Simulation summary

The hydrogen-magnesium pair (H_i–Mg_Ga) in monoclinic gallium(III) oxide was studied in r²SCAN, where its binding energy Eb (Mg_Ga^{0} + H_i^{+} ⇌ (Mg_Ga–H_i)^{+}, isolated defects minus complex) equals 0.33 eV and its binding energy Eb (Mg_Ga^{-} + H_i^{+} ⇌ (Mg_Ga–H_i)^{0}, isolated defects minus complex) equals 0.65 eV. Within HSE06+D3(BJ), monoclinic TeSe2 (No. 5) (pressurized to 8 GPa) is found to have a calculated band gap of 0.00 eV. BiSb3S6 (P21/m) was studied in r2SCAN+rVV10 shifted to the HSE06 gap, where its calculated optical absorption onset relative to Eg equals 0.37 eV, its threshold energy for direct absorption of 10 per micrometer equals 2.42 eV, its α_dir(589 nm) equals 3.4 per μm and its ideal solar cell efficiency η (thickness L = 0.5 μm, direct absorption) equals 21.6 %. Within r²SCAN, the (0001) face of hexagonal TiNb4S8 (No. 194) is found to have a surface energy per unit area of 0.80 J/m^2. Within PBEsol, orthorhombic La2YBiO4Te2 (No. 38) is found to have a direction-averaged hole mass mh (harmonic mean) of 0.633 m0. orthorhombic Sr2Ga2S5 (No. 61) was studied in r²SCAN, where its electron effective mass along the a axis equals 0.72 m0, its electron effective mass along b equals 0.83 m0 and its me* along c equals 0.86 m0. the I-42d CuGaS2 (110)/F-43m ZnS (110) heterojunction was studied in r2SCAN+rVV10 (remark: this method missed its lab check), where its CBM of CuGaS2 relative to ZnS equals -0.28 eV. rhombohedral Na2SrGeS4 (No. 161) was studied in HSE06, where its calculated direct band gap equals 3.82 eV and its calculated band-gap energy (incl. SOC) equals 3.82 eV. Measurements on it find a band gap of 3.8 eV (powder, optical absorption edge). Within HSE06 + SOC, negative charge carriers (e⁻) in bulk Janus 2H-molybdenum sulfide selenide is found to have a highest power factor normalised by the relaxation time at 300 K of 31 ×10¹⁰ W/(m K² s), a highest power factor normalised by the relaxation time at 600 K of 76 ×10¹⁰ W/(m K² s) and a highest power factor normalised by the relaxation time at 900 K of 110 ×10¹⁰ W/(m K² s). tetragonal ScCu4P2 (No. 136) was studied in r²SCAN, where its C11 equals 210 GPa, its C12 equals 106 GPa, its C13 equals 98.5 GPa, its C33 equals 240 GPa, its C44 equals 63.1 GPa and its C66 equals 66.4 GPa. Within r2SCAN with HSE06 band edges, a boron self-interstitial (B_i) in cristobalite-type boron phosphate is found to have a trap depth Ec − Et (0/-) of 2.78 eV, a trap depth Ec − Et (-/2-) of 2.47 eV and a trap depth Ec − Et (2-/3-) of 1.65 eV. tetragonal Mg8Sn (No. 139) was studied in r²SCAN, where its unscreened intraband plasma energy equals 6.69 eV, its smallest principal value of unscreened ħω_p equals 6.49 eV, its lowest plasmon frequency equals 11.57 eV, its −Re(ε)/Im(ε) at a wavelength of 633 nm equals 1.9, its solar absorptance of an opaque sample equals 15 % and its light transmittance τv of a 10 nm layer equals 19 %. A chemically disordered alloy of WxMo1−xB (x = 0.75) (No. 141) was studied in r²SCAN, where its cell volume per atom equals 10.3 Å3/atom. monoclinic CsTlHgS2 (No. 13) was studied in r2SCAN+rVV10, where its energy offset between the first and second valence bands equals 0.27 eV. Within r2SCAN+rVV10, monoclinic Dy(OH)2Cl (No. 11) is found to have an average electron effective mass of 0.96 m0. LaAgTiO4 (P4/nmm) was studied in r²SCAN (remark: elastically unstable), where its density equals 6.37 g/cm³.